SrMgBeN<sub>2</sub> in #107; MACE-MPA-0 (machine-learned potential); lowest zone-centre optic mode frequency (negative when imaginary): -206.0 cm-1
VSi<sub>2</sub> in #70; r²SCAN; enthalpy of formation: -0.45 eV per atom; vs expt.: VSi2 (hexagonal, P6222): formation enthalpy -122.2 kJ/mol (298 K)
Ca<sub>2</sub>ZnGe<sub>2</sub>O<sub>7</sub> in #113, CB electrons; HSE06+SOC; (S²σ/τ)_max at T = 300 K: 2.7 ×10¹⁰ W/(m K² s); (S²σ/τ)_max at T = 600 K: 7.3 ×10¹⁰ W/(m K² s); (S²σ/τ)_max at T = 900 K: 13 ×10¹⁰ W/(m K² s)
orthorhombic ordered Zn0.5Cd0.5S0.25Se0.25Te0.5 in Amm2, (001) in-plane biaxial strain of -2.4%, no out-of-plane cell relaxation; PBEsol+D3(BJ); average electron effective mass: 0.10 m₀
BaSrMnS3 in Pnma; r²SCAN; magnetic transition temperature (MFA): 197 K; Curie-Weiss temperature θ<sub>CW</sub>: -245 K
C<sub>7</sub>H<sub>9</sub>FN<sub>2</sub>O<sub>2</sub> in #2; r²SCAN+rVV10; volume: 8.8 Å^3/atom; vs expt.: volume 9.72 Å³/atom (296 K, diffraction)
Ag<sub>2</sub>CdGeTe<sub>4</sub> in #82, CB electrons; r²SCAN+SOC (remark: The undoped crystal's own electrons and holes change the coefficient by 10 μV/K or more up to 10¹⁸ per cm³ at 600 K and up to 10¹⁹ at 900 K, and the second set's often at heavier doping and lower temperature too. Those values hang on the gap, and on giving electrons and holes the same relaxation time. r2SCAN usually makes a gap too narrow. HSE06 gives these bands a gap of 0.61 eV); absolute Seebeck coefficient S(T = 600 K) at doping level N = 1e+18 cm⁻³: -188 uV/K; absolute Seebeck coefficient S(T = 600 K) at doping level N = 1e+19 cm⁻³: -216 uV/K; absolute Seebeck coefficient S(T = 600 K) at doping level N = 1e+20 cm⁻³: -128 uV/K; absolute Seebeck coefficient S(T = 600 K) at doping level N = 1e+21 cm⁻³: -58 uV/K
Sr3Ag4Sb4 in Immm, (100) surface, ending in Sr3Ag4Sb4 over Sr3Ag4Sb4; r²SCAN+rVV10; outward relaxation of surface Sr atoms relative to the slab center: -0.09 angstrom; outward relaxation of surface Ag atoms relative to the slab center: -0.20 angstrom; outward relaxation of surface Sb atoms relative to the slab center: 0.14 angstrom
Sr<sub>2</sub>Pd<sub>3</sub>PtAl<sub>4</sub> in #115; r²SCAN; enthalpy of formation: -0.83 eV per atom
CaAu<sub>2</sub>F<sub>12</sub> in #115, valence-band holes; HSE06+SOC (remark: The holes are so heavy that they may hop rather than move in bands, which the calculation assumes); absolute Seebeck coefficient S(T = 300 K) at doping level N = 1e+18 cm⁻³: 703 uV/K; absolute Seebeck coefficient S(T = 300 K) at doping level N = 1e+19 cm⁻³: 505 uV/K; absolute Seebeck coefficient S(T = 300 K) at doping level N = 1e+20 cm⁻³: 310 uV/K; absolute Seebeck coefficient S(T = 300 K) at doping level N = 1e+21 cm⁻³: 140 uV/K
Sr<sub>2</sub>Ca<sub>2</sub>As<sub>2</sub>O in #139; r²SCAN+SOC; number density of carriers of each sign without doping at 900 K: 1.1e+16 cm⁻³
Zr2CuB2 in Cmmm; r²SCAN; average Bader volume of Zr: 13.3 Å^3; average Bader volume of Cu: 17.8 Å^3; average Bader volume of B: 10.8 Å^3